DFT results

CuPt-ordered In0.5Ga0.5P, vacancy on the gallium sublattice by r2SCAN with HSE06 band edges => (1+/0) defect level above the top of the valence band 0.81 eV, (1+/0) defect level below the bottom of the conduction band 0.67 eV
Nb2Pd3Se8 (Pbam), at 300 K by DFT-r2SCAN => a-axis κph within one 100 nm crystallite 1.2 W m⁻¹ K⁻¹, lattice thermal conductivity κL of an individual 100 nm crystallite along the b axis 0.95 W m⁻¹ K⁻¹, κL along c in a single 100 nm grain 12 W m⁻¹ K⁻¹
AgCuS (Cmcm) by r2SCAN with spin–orbit coupling (remark: The undoped crystal's own electrons and holes change the coefficient by 10 μV/K or more up to 10¹⁹ per cm³ at 600 K and up to 10²⁰ at 900 K, and the second set's often at heavier doping and lower temperature too. Those values, of which some even have their sign reversed, hang on the gap, and on giving electrons and holes the same relaxation time. r2SCAN usually makes a gap too narrow. HSE06 gives these bands a gap of 1.04 eV) => a-axis Seebeck coefficient αa (undoped, T = 300 K) 506 μV K⁻¹, a-axis Seebeck coefficient αa (undoped, T = 600 K) 130 μV K⁻¹, a-axis Seebeck coefficient αa (undoped, T = 900 K) 22 μV K⁻¹
monoclinic ZrO2 (P2_1/c), lanthanum–nitrogen defect pair (La_Zr–N_O) by DFT-HSE06 (remark: the host may rearrange around La_Zr–N_O(+4)) => E_bind for (La_Zr–N_O)•••• from La_Zr′ + N_O••••• (energy cost of separating the pair) 1.35 eV
NaBa4Ta3O12 (Im-3m) by HSEsol+SOC => calculated bandgap 4.49 eV
TiHg (P4/mmm) by DFT-r2SCAN => magnetic moment per atom 0.00 μB/atom
rutile TiO2 (P42/mnm) by DFT-PBEsol => V/N 10.3 Å3/atom; vs experimental value: volume 10.41 Å³/atom (diffraction)
TiFeRh4Zn2 (P4/mmm) by DFT-r2SCAN => EFG tensor eigenvalue Vzz for Rh -2.12 ×10²¹ V/m², EFG asymmetry parameter η at the Rh site 0.79